DFT results

## BiAlO2S (P4mm)
r²SCAN+D3(BJ) results
computed smallest direct gap: 3.581 eV

## AgCd₂GaSe₄ (I4̄)
DFT (r2SCAN) results
computed smallest direct gap: 0.759 eV
lab value: AgCd2GaSe4 (Pmn21): band gap = 1.7 eV (293 K, optical absorption edge)

## HgZn₃Te₄ (R3m)
r²SCAN+rVV10 results
computed smallest direct gap: 0.833 eV

## C₅H₇N₁₁O₆ (P1̄), at 1 GPa
SCAN+rVV10 results
computed smallest direct gap: 1.783 eV

## stannite Cu2HgSiTe4 (I-42m), at 2 GPa
GW (G0W0@r²SCAN) results
computed smallest direct gap: 0.759 eV

## Lu₂Si₂S₇ (C2/m)
DD-r²SCANH results
computed smallest direct gap: 3.605 eV

## GaGe₂Sb (I4̄2d), at 3 GPa
hybrid DFT (HSE06) results
computed smallest direct gap: 0.620 eV

## Bi₂Te₂Se (P2₁/m)
r²SCAN+D3(BJ) results
computed smallest direct gap: 0.757 eV
lab value: Bi2Te2Se (R-3m): band gap = 0.3 eV (n-type)

## TeO3 (R-3c), -4.5% biaxial strain in the (11-20) plane, other dimensions held
r²SCAN0+SOC results
computed smallest direct gap: 4.865 eV

## Sn₃GeO₈ (P4̄m2), -2% biaxial strain in the (110) plane
hybrid DFT (HSE06) results
computed smallest direct gap: 3.550 eV

## TiSnS₄ (P3m1), -1% biaxial strain in the (0001) plane
HISS results
computed smallest direct gap: 1.797 eV

## Cu2GeS3 (Cmc21)
hybrid DFT (HSE06) results
computed smallest direct gap: 1.558 eV
lab value: Cu2GeS3 (Cc): band gap = 1.59 eV (exciton photoluminescence)

## Cs2Cu2Cl2IBr (Amm2), +3% uniaxial strain along [001]
GLLB-SC results
computed smallest direct gap: 3.821 eV

## ZnMoN2 (P63/mmc), +1.5% biaxial strain in the (10-10) plane
DFT (PBEsol) results
remark: doubtful: the gap is so narrow that the bands may be crossed or inverted
computed smallest direct gap: 1.437 eV

## zinc diarsenide (P4₃2₁2)
HISS results
computed smallest direct gap: 2.082 eV
lab value: ZnAs2 (P21/c): band gap = 0.98 eV (300 K, exciton line in transmission plus binding energy)

## zircon-type LuPO4 (I41/amd)
HSE03 results
computed smallest direct gap: 7.736 eV
lab value: optical gap = 8.6 eV (host exciton creation energy)

## GaNbO4 (C2/m)
hybrid DFT (HSE06) results
computed smallest direct gap: 5.423 eV

## half-Heusler TiNiGe (F4̄3m), +2.4% uniaxial strain along [111], other dimensions held
hybrid DFT (HSE06) results
computed smallest direct gap: 1.714 eV
hole mass (harmonic mean over directions): 0.714 m_e
energy relative to the unstrained cell: 7.745 meV/atom
uniaxial stress, positive in tension: 6.881 GPa

## LuSH (P6̄m2)
hybrid DFT (HSE06) results
computed smallest direct gap: 3.005 eV

## InAlO₃ (R3m), -3.6% biaxial strain in the (11-20) plane
hybrid DFT (HSE06) results
computed smallest direct gap: 4.385 eV

## rubidium calcium chloride (Pm3̄m)
GW (G0W0@HSE06) results
computed smallest direct gap: 8.332 eV

## Na₃TeF (Pm3̄m), +3.6% uniaxial strain along [111]
hybrid DFT (HSE06) results
computed smallest direct gap: 3.338 eV

## Ag₂CdSiSe₂Te₂ (C2)
MVS results
computed smallest direct gap: 1.540 eV

## CsCdCoH₆ (P312)
hybrid DFT (HSE06) results
computed smallest direct gap: 4.020 eV
hole mass (harmonic mean over directions): 0.745 m_e

## SrCaLa₂Ag₂S₆ (Pm)
hybrid DFT (HSE06) results
computed smallest direct gap: 2.220 eV

## Sr₂ZnO₂ClBr (I4mm)
HISS results
computed smallest direct gap: 5.529 eV

## CuAgPO₃ (Pc)
DFT (r2SCAN) results
computed smallest direct gap: 1.187 eV

## InAl₂P₂As (P3m1), +3% biaxial strain in the (10-10) plane
B1WC results
computed smallest direct gap: 1.398 eV

## Tl₄CdHgSi₂Se₈ (P4̄2m), on the lattice of Tl4CdHgSi2Te8
SOGGA11-X results
computed smallest direct gap: 3.240 eV
median energy of the optical transitions: 6.597 eV

## AlBN2 (P-4m2)
DFT (PBEsol) results
computed smallest direct gap: 2.971 eV

## (001) Pb₂SO₄F₂ surface (C2/c), 12.3 Å film
DFT (LDA) results
computed smallest direct gap: 3.708 eV

## In₂P₂S₂Te₅Se (P1), +1% uniaxial strain along [010]
hybrid DFT (HSE06) results
computed smallest direct gap: 1.437 eV